Simulation summary

Crystal; Space group; System; Theory; Remark; Volume per atom [Å3/atom]; expt.
Ba2SnPbO6; P4/mmm; -; r2SCAN+rVV10; -; 14.8; -
Pd4 Pt3; C2/m; -; r2SCAN meta-GGA; -; 15.4; -
ordered Mg1.5Zn4.5Au; Immm; -; r2SCAN meta-GGA; -; 16.7; -
C21H17AsO; P21; -; r2SCAN+rVV10; -; 9.9; -
Ag1 Ta1; P4/mmm; -; GGA-PBEsol; -; 16.9; -
C1 La2 Mn1 Zn1; P4/mmm; -; r2SCAN meta-GGA; -; 22.3; -
2H-GaS; -; uniaxially strained by +1% along [11-20]; HSE06+D3; -; 22.1; unstrained GaS (P63/mmc): volume = 21.57 Å³/atom (diffraction)
Al2 Ni6 Tm3; Im-3m; -; r2SCAN meta-GGA; -; 15.3; -
C5H5N5O2; P-1; -; r2SCAN+rVV10; -; 9.7; volume = 10.46 Å³/atom (295 K, diffraction)
Mn2Cd2SSe3; R3m; -; SevenNet-l3i5 (machine-learned potential); not the ground state; 21.3; -
Cu3 V1; Pm-3m; -; GGA-PBEsol; -; 12.3; -
YAuO2; R-3m; -; r2SCAN meta-GGA; -; 16.5; -
Hg1 S1 Se1 Zn1; P3m1; -; GGA-PBEsol; -; 23.7; -
AgSO4; I-4; -; HSE06 hybrid DFT; -; 14.4; -
Mo1 O4 Zn1; C2/m; -; r2SCAN meta-GGA; -; 13.4; Mo1 O4 Zn1 (P-1): volume = 14.27 Å³/atom (diffraction)
Ta4 W5; P-3m1; -; r2SCAN+SOC; -; 16.7; -
Cd2 F9 Mn1 Rb3; P-3m1; -; r2SCAN+U; -; 16.5; -
F6 In1 Li1 Si1; P312; -; r2SCAN meta-GGA; -; 14.4; -
In2Al2AsSb3; R3m; -; r2SCAN meta-GGA; -; 30.5; -
beta-AgMgSb; -; -; r2SCAN meta-GGA; -; 22.5; AgMgSb (I-4c2): volume = 22.27 Å³/atom (diffraction)
Bi4 Mg1 Zn3 Zr4; I4mm; -; PET-OMAD-S (machine-learned potential); -; 22.6; -
C7H16N6O3; P-1; -; r2SCAN+rVV10; -; 8.1; -
Bi1 S4 Sc8; I4/m; -; r2SCAN meta-GGA; -; 20.9; -
Si5 Y1; R-3m; -; r2SCAN meta-GGA; -; 20.2; -
F6 Ge1 K1 La1; P3; -; GGA-PBEsol; -; 15.3; -
Ag1 Cd2 Li2; P4/m; (1,1) superlattice; PET-MAD-S 1.6 (machine-learned potential); -; 17.7; -
B3 Ru2; P63/mmc; -; HISS; -; 9.1; volume = 9.36 Å³/atom (diffraction)
Mg2 N1 O2 Ti1; I4/mmm; -; r2SCAN+rVV10; -; 9.4; -
HfPtSi; P63mc; -; optB88-vdW; -; 17.1; HfPtSi (Pnma): volume = 15.91 Å³/atom (diffraction)
Nb2GeC MAX phase; P63/mmc; -; TPSS; -; 14.5; -
Cu6 Te2 Zn9; P-4m2; -; r2SCAN+rVV10; -; 15.8; -
Ir1 S2; Pnma; -; revTPSS; -; 16.7; volume = 16.54 Å³/atom (diffraction)